r²SCAN+rVV10 run on BaNiPb3 in #107, (100) surface, no spin finished: surface energy = 0.7 J/m2
DFT-PBE run on AlBP2 in P-4m2 finished: theoretical smallest direct gap = 0.769 eV
r²SCAN+rVV10 run on In(OH)F2 in Cc finished: density = 5.09 g/cm³, energy above competing phases = -13 meV/atom, cohesive energy = 4.11 eV/atom
DFT (r2SCAN) run on Ti2Ni2Sn in P4/mbm finished: density = 7.48 g/cm³, energy above competing phases = 43 meV/atom, cohesive energy = 4.85 eV/atom, states at Fermi level = 0.54 per eV per atom
PET-OMat-S (machine-learned potential) run on IrPdSi2 in #123 finished: elastic constant C44 = 6.42 GPa, Poisson's ratio (Hill average) = 0.464, longitudinal speed of sound in a polycrystal = 4.301 km/s, transverse speed of sound in a polycrystal = 1.117 km/s, elastic Debye temperature = 157.9 K
hybrid DFT (HSE06) run on CsTlI3 in #148 finished: theoretical least direct gap = 0.97 eV
r²SCAN+rVV10 run on niobium monoselenide in #187 finished: theoretical band gap = 0.0 eV
DFT (r2SCAN) run on RbNi2S2 in #139 (remark: the magnetic order is undecided) finished: magnetic moment = 0.6 μB/atom
GW (G₀W₀@PBE) run on lithium fluoride in #225 finished: theoretical smallest direct gap = 13.67 eV [lab value: band gap 13.6 eV (direct)]
DFT-PBE run on hexagonal diamond silicon finished: volume = 20 Å³/atom [lab value: Si (Fd-3m): volume 20.02 Å³/atom (300 K, diffraction)]
DFT (r2SCAN) run on lithium chromate in #148 finished: theoretical least direct gap = 3.25 eV
DFT (r2SCAN) run on Y3C5 in #65 finished: formation energy = -0.1 eV/atom
EAM (force field) run on hcp magnesium metal, +0.5% biaxial strain in the (0001) plane (remark: without LO-TO splitting) finished: highest zone-center phonon = 255 cm-1 [lab value: unstrained Mg (hcp, P63/mmc): highest zone-centre phonon 7.23 THz (290 K, Γ3+ mode, from force-constant fit to measured phonon data)]
DFT (r2SCAN) run on trisodium vanadate in #215 finished: theoretical band gap = 4.4 eV
r²SCAN+rVV10 run on LiLuTe2 in #113 finished: magnetic moment = 0.0 μB/atom
DFT-PBEsol run on caesium hexafluorosilicate in #225 (remark: without LO-TO splitting) finished: highest zone-center phonon = 710 cm-1 [lab value: highest zone-centre phonon 723 cm⁻¹ (powder, infrared absorption in Nujol mull)]
PET-OMAD-S (machine-learned potential) run on YGa2 in #191, +3.6% biaxial strain in the (0001) plane finished: lowest optical phonon at the zone centre (negative if imaginary) = 29.61 cm⁻¹
rev-vdW-DF2 run on ordered Ga0.5In0.5N in #122, on the lattice of ScInN2 finished: theoretical band gap = 0.0 eV [lab value: Ga0.5In0.5N (alloy, wurtzite, P63mc): band gap 1.75 eV (film, 295 K, optical absorption)]
PET-OMAD-S (machine-learned potential) run on LaNi2P2 in I4/mmm finished: volume = 15 Å³/atom [lab value: volume 15.47 Å³/atom (diffraction)]
r²SCAN, of the electrons alone, at long wavelengths run on CsGaO2 in P-62c finished: refractive index = 1.653, birefringence = 0.042
DFT (r2SCAN) run on nickel monoboride in #62 finished: bulk modulus = 275 GPa
DFT (r2SCAN) run on Ba3AlSnF5 in R3m finished: formation energy = -3.2 eV/atom
DFT (r2SCAN) run on alpha-Y2TiO5 finished: formation energy = -3.7 eV/atom
HSEsol run on KAg2As in I41/amd finished: volume = 32 Å³/atom